First-principles data

HSE06 + spin-orbit coupling run on ordered MgSe0.8S0.2 (Immm, #71), electron transport finished: peak relaxation-time-normalized power factor at 300 K = 7.1 ×10¹⁰ W/(m K² s), peak relaxation-time-normalized power factor at 600 K = 18 ×10¹⁰ W/(m K² s)
r²SCAN run on Na5Sr3 (P4/mmm, #123) finished: ħω_p (intraband, unscreened) = 3.94 eV, lowest-energy plasmon = 5.45 eV, −Re(ε)/Im(ε) at a wavelength of 633 nm = 4.0, percentage of solar radiation absorbed by an opaque slab = 16 %, visible light transmittance of a 10 nm film = 74 %, bandwidth of hyperbolic dispersion = 0.00 eV
r2SCAN+rVV10 with HSE06 band edges run on BiScS3 (P21/m), Bi on Sc's site, in the growth that favours it most (remark: further charges may be stable) finished: formation energy at the VBM for charge state +1 = 0.22 eV, formation energy at the VBM for charge state 0 = 0.24 eV
r2SCAN+U run on Na2CrMoO4 (P2/m, #10) finished: V_zz(Cr) = 0.75 ×10²¹ V/m², Cr quadrupolar asymmetry parameter η_Q = 0.22, magnitude of the Cr quadrupole coupling constant = 2.71 MHz, position of the highest-frequency peak in the chromium NQR spectrum = 1.36 MHz, V_zz(Mo) = -3.49 ×10²¹ V/m², Mo quadrupolar asymmetry parameter η_Q = 0.80
r²SCAN run on Ca2Cu2HfS5 (C2/m, #12) (remark: without LO-TO splitting) finished: highest phonon wavenumber at q = 0 (without LO–TO splitting) = 334 cm-1
r²SCAN run on Pd3S4 (Fd-3m, #227) finished: average Bader charge of Pd = 0.48 e, average Bader charge of S = -0.36 e
r²SCAN run on TiNi9In2 (P4/mmm, #123) finished: imaginary part of the interband dielectric function at 0.5 eV = 52, imaginary part of the interband dielectric function at 0.75 eV = 58, imaginary part of the interband dielectric function at 1 eV = 67, imaginary part of the interband dielectric function at 1.25 eV = 62, imaginary part of the interband dielectric function at 1.5 eV = 52, imaginary part of the interband dielectric function at 2 eV = 23
r2SCAN+U run on UVO5 (Pbcm, #57) finished: max. atomic-sphere spin moment m_s = 0.88 μB
r2SCAN+rVV10 run on ZrTaS4 (C2/m) finished: CIE 1976 lightness = 67, a* value = -5, CIELAB b* = 3, colour coordinate C* (CIELAB) = 6
rev-vdW-DF2 run on PtN2O2 (R-3m, #166) finished: CBM effective mass = 2.92 m0
r2SCAN+rVV10 with HSE06 band edges run on Fm-3m Ag(110) on Pm-3m Sr3BiN(110) (remark: this method failed a lab check: a barrier's change between two metals on one substrate) finished: n-type Schottky barrier = 0.440 eV
r2SCAN+rVV10 run on MnVS4 (C2/m, #12) finished: monolayer total magnetic moment = 4.01 μB per formula unit, layer thickness between outermost atomic planes = 2.74 Å, layer-to-layer distance in the crystal = 5.56 Å, minimum interatomic separation between neighbouring layers = 3.42 Å
r²SCAN run on Sr2PtGe3 (Fmmm, #69) finished: ρλ along the worst axis = 61.7 ×10⁻¹⁶ Ω m²
r²SCAN run on Ca4Ti3O10 (P21/c, #14), (010) surface plane finished: surface formation energy = 1.04 J/m²
r2SCAN+rVV10 run on Ag2MnSnTe4 (Pmn21, #31) finished: magnitude of the spin contribution to the manganese magnetic moment in the presence of SOC = 4.33 μB
r2SCAN+U run on BaV3O8 (P21/m) finished: CBM effective mass = 10.00 m0
r²SCAN run on TiTa4 (R-3m, #166) finished: saturation magnetic polarisation J_s = 0.063 T, spin polarization of the density of states at the Fermi level = 4 %
r2SCAN+U and HSE06 run on CrVO4-type TiPO4 (Cmcm, #63) finished: frequency of the most intense IR-active phonon = 939 cm-1, intensity of the strongest IR band = 1354 km/mol, infrared intensity sum = 6168 km/mol, highest infrared-active longitudinal optical mode frequency = 1205 cm-1
r2SCAN+rVV10 shifted to the HSE06 gap run on KNaThBr6 (P-31c, #163) finished: ordinary index n_o at 589 nm (E ⊥ c) = 1.76, refractive index n in the crystallographic c direction at λ = 589 nm = 1.75
r2SCAN+rVV10 run on NbBr4 (C2/m, #12), (100) surface plane, terminated by Br over Br and 2 Br finished: calculated surface bandgap E_g = 1.05 eV
HSE06 run on MgSiP2 (Pna21) finished: calculated band-gap energy = 2.54 eV; vs expt.: MgSiP2 (chalcopyrite, I-42d): band gap 2.34 eV (UV-vis-NIR transmittance)
r2SCAN+rVV10 run on cinnabar (HgS) (P3221), (11-20) surface, ending in Hg over 2 S and 2 Hg, from the bulk band edges finished: VBM depth below vacuum = 5.96 eV; vs expt.: HgS (phase not stated): surface ionisation energy 5.9 eV (photoelectric threshold)
r²SCAN run on Li2PtAl (F-43m, #216), (331) surface plane finished: surface formation energy = 1.05 J/m²
MS-B86bl run on K2NiF4-type K2CoF4, (001) surface plane, 19.6 Å thick film finished: net magnetic moment μ = 0.43 μB per atom
r2SCAN+rVV10 with HSE06 band edges run on InSiSe3 (C2/m, #12), substitutional fluorine impurity at the selenium site (FSe), Wyckoff 4i, x = 0.31, y = 0, z = 0.39, growth conditions giving the defect its lowest formation energy finished: formation energy at the VBM for charge state +1 = -0.01 eV, formation energy at the VBM for charge state 0 = 1.22 eV, formation energy at the VBM for charge state -1 = 2.46 eV
r2SCAN+rVV10 run on Ag3HfTe4 (P-43m, #215) (remark: metallic, and in good metals electrons carry most of the heat) finished: B/G ratio = 4.25, longitudinal sound velocity = 1.92 km s⁻¹, sound velocity v_T (shear mode) = 0.81 km s⁻¹, average elastic wave velocity v_m = 0.92 km s⁻¹, Debye temperature = 87 K, κ_min = 0.20 W m⁻¹ K⁻¹
r²SCAN run on ZrTi2GaN (P4/mmm, #123) finished: shear elastic modulus = 73.3 GPa, elastic modulus (E) = 191 GPa, Poisson coefficient = 0.30, ρ = 5.98 g cm⁻³, bulk modulus = 161 GPa, universal elastic anisotropy (A_U) = 0.97
r²SCAN run on IrCu7 (Fm-3m, #225) finished: DOS at E_F with SOC = 0.43 per eV per atom, spin-orbit-corrected cohesive energy E_coh = 4.18 eV atom⁻¹
r2SCAN+rVV10 with HSE06 band edges run on C10H12La2O16 (P21/c), N on O's site, site 4e at 0.03 0.7 0.1 finished: zero-phonon line energy E_ZPL for capture of a hole by the defect with charge -1 = 3.35 eV, reorganization energy for hole capture by the q = -1 defect = 0.99 eV, mean phonon energy ħω for hole capture at q = -1 = 84 meV, lower bound on the HR factor for hole capture at charge -1 = 11.8, classical hole capture barrier (q = -1) = 1.40 eV, PL peak position for radiative hole capture by the -1 charge state = 2.36 eV
r2SCAN+rVV10 shifted to the HSE06 gap run on KNaS3 (Cmc21, #36) finished: calculated absorption threshold measured from the band-gap energy = 0.13 eV, direct absorption onset at α = 10 μm⁻¹ = 3.29 eV, α_direct at λ = 589 nm = 0.00 per μm, maximum theoretical PV efficiency for a 0.5-micrometer-thick absorber (direct absorption only) = 12.0 %
r²SCAN run on La3CoIn3Ge2 (P-62m, #189) finished: orbital-resolved DOS at E_F for La 5d (eV⁻¹ per La atom) = 0.53, orbital-resolved DOS at E_F for La 4f (eV⁻¹ per La atom) = 0.042, orbital-resolved DOS at E_F for Co 3d (eV⁻¹ per Co atom) = 0.42, orbital-resolved DOS at E_F for In 5s (eV⁻¹ per In atom) = 0.017, orbital-resolved DOS at E_F for In 5p (eV⁻¹ per In atom) = 0.13, orbital-resolved DOS at E_F for Ge 4s (eV⁻¹ per Ge atom) = 0.010
r²SCAN run on BaNiRhP2 (I-4m2) finished: orbital-resolved DOS at E_F for Ba 5d (eV⁻¹ per Ba atom) = 0.54, orbital-resolved DOS at E_F for Ni 3d (eV⁻¹ per Ni atom) = 0.94, orbital-resolved DOS at E_F for Rh 4d (eV⁻¹ per Rh atom) = 0.94, orbital-resolved DOS at E_F for P 3p (eV⁻¹ per P atom) = 0.53